Calculated properties

crystal, space group, case, experiment, method, result
BiSbTe₃, #160, -, -, r2SCAN+rVV10, rms vibrational amplitude of bismuth along a single axis at T = 298 K 0.127 Å; rms vibrational amplitude of antimony along a single axis at T = 298 K 0.129 Å; rms vibrational amplitude of tellurium along a single axis at T = 298 K 0.114 Å
TiMoC₂, #160, -, -, r2SCAN, maximum ρλ over the transport axes 245 ×10⁻¹⁶ Ω m²
Y₅Ag₄Au, #123, -, -, r2SCAN, elastic shear modulus 31.1 GPa; tensile modulus 82.2 GPa; Poisson's ratio 0.32; calculated density 7.53 g cm⁻³; hydrostatic bulk modulus 76.3 GPa; universal anisotropy factor A_U 0.07
I4/mcm SrS₂(112)/P4mm BaTiO₃(100), -, -, -, r2SCAN+rVV10, interface separation energy 1.16 J/m2; shortest interatomic distance across the interface 2.45 Å; interface dipole (ID) -0.0406 eV
monoclinic Nb6C5, C2/m, -, -, r2SCAN, imaginary part of the interband dielectric function at 0.5 eV 71; imaginary part of the interband dielectric function at 0.75 eV 48; imaginary part of the interband dielectric function at 1 eV 40; imaginary part of the interband dielectric function at 1.25 eV 40; imaginary part of the interband dielectric function at 1.5 eV 35; imaginary part of the interband dielectric function at 2 eV 26
Fe2HfSn, Fm-3m, -, -, r2SCAN + SOC, orbital moment of Fe for c-axis magnetisation 0.083 Bohr magnetons; m_orb(Fe) for M ∥ a 0.053 Bohr magnetons
SrRh₄In₂Ge₄, #121, -, -, r2SCAN, R at λ = 450 nm 52 %; R at λ = 550 nm 53 %; R at λ = 633 nm 53 %; R at λ = 650 nm 54 %
Ba₂NpRuO₆, #225, -, -, r2SCAN+U, average QTAIM charge of Ba 1.58 e; average QTAIM charge of Np 2.44 e; average QTAIM charge of Ru 1.81 e; average QTAIM charge of O -1.24 e
Zr2RuPd2Bi2, I4/mmm, -, -, r2SCAN, heat of formation -0.50 eV atom⁻¹
zinc sulphide (ZnS), #186, temperature: 600 K, -, r2SCAN, ω at 50% κ_ph accumulation (100 nm grains) 75 cm⁻¹; ω at 90% κ_ph accumulation (100 nm grains) 137 cm⁻¹
Sn2Ge4Si3C3, Cm, -, -, PET-OMat-S (machine-learned potential), atomic volume 18.4 Å³/atom
Rb₂KNpO₅, #71, -, -, r2SCAN shifted to the HSE06 gap + SOC, photon energy at which the direct absorption coefficient reaches 1 μm⁻¹ 2.89 eV; calculated absorption onset energy minus bandgap 0.17 eV; photon energy at which the direct absorption coefficient reaches 10 μm⁻¹ 4.15 eV; α at 589 nm (direct transitions only) 0.00 per μm; η_max of an ideal 0.5 μm thick solar cell (direct transitions only) 5.3 %
NaPtAlO₄, #74, -, -, r2SCAN, energy above the hull (EAH) 0.0 meV/atom; cohesive energy per atom 5.00 eV atom⁻¹; calculated density 6.60 g cm⁻³; formation energy E_f calculated with spin–orbit coupling (SOC) -1.908 eV atom⁻¹
RbLiHgF₆, #149, -, -, r2SCAN, mean atomic spin moment of mercury including its induced spin density 2 Bohr magnetons
Y3Ga5HfO14, P321, -, -, r2SCAN, average QTAIM charge of Y 2.30 e; average QTAIM charge of Ga 1.93 e; average QTAIM charge of Hf 2.68 e; average QTAIM charge of O -1.37 e
SrAs₂, #14, -, -, r2SCAN+rVV10 shifted to the HSE06 gap, long-wavelength index of refraction 3.18; electronic dielectric constant 10.1; index of refraction n for 589 nm light 3.71; optical birefringence (λ → ∞) 0.515; double refraction for 589 nm light 0.635; photon energy at which the direct absorption coefficient reaches 1 μm⁻¹ 1.46 eV
Cd₂SnSiP₄, #82, n-type carriers, -, r2SCAN + SOC, maximum PF/τ at room temperature with a Seebeck coefficient of at least 100 μV/K in magnitude 5.3 ×10¹⁰ W/(m K² s); maximum PF/τ at 600 K with a Seebeck coefficient of at least 100 μV/K in magnitude 33 ×10¹⁰ W/(m K² s)
Ta₄N₅, #87, -, -, r2SCAN, heat of formation -1.27 eV atom⁻¹
dolomite calcium magnesium carbonate, -, -, "C11 206 GPa (Brillouin scattering), C12 71 GPa (ultrasonic), C13 57.4 GPa (dolomite), C33 112.8 GPa (ultrasonic), C44 39.8 GPa (dolomite)", r2SCAN, elastic stiffness constant C11 212 GPa; elastic stiffness constant C12 71.9 GPa; elastic stiffness constant C13 62.3 GPa; elastic stiffness constant C33 116 GPa; elastic stiffness constant C44 42.3 GPa; elastic stiffness constant C14 20.8 GPa
barium cobalt vanadate (BaCo₂V₂O₈), #148, -, -, r2SCAN+U, magnitude of e²qQ/h at the Co site 105 MHz; highest NQR transition frequency for Co 22.5 MHz; main component V_zz of the EFG tensor at V 0.028 ×10²¹ V/m²; η of the EFG at V 0.00; magnitude of e²qQ/h at the V site 0.036 MHz; highest NQR transition frequency for V 0.008 MHz
ZrNi₄Zn₈, #139, -, -, r2SCAN, elastic shear modulus 63.2 GPa; tensile modulus 164 GPa; Poisson's ratio 0.30; calculated density 8.16 g cm⁻³; hydrostatic bulk modulus 138 GPa; universal anisotropy factor A_U 0.64
FeRu₄In₅, #123, -, -, LDA, net magnetization 0.21 μB per atom
GdRu₂SiP, #107, -, -, r2SCAN, main component V_zz of the EFG tensor at Gd -14.0 ×10²¹ V/m²; η of the EFG at Gd 0.01; magnitude of e²qQ/h at the Gd site 429 MHz; highest NQR transition frequency for Gd 215 MHz; main component V_zz of the EFG tensor at Ru 2.64 ×10²¹ V/m²; η of the EFG at Ru 0.48
TiPdAl, #194, "neutral aluminum vacancy (V_Al), 36-atom supercell", -, N12, electronic DOS in a window of about ±0.4 eV centered on the Fermi energy 0.728 states/eV per atom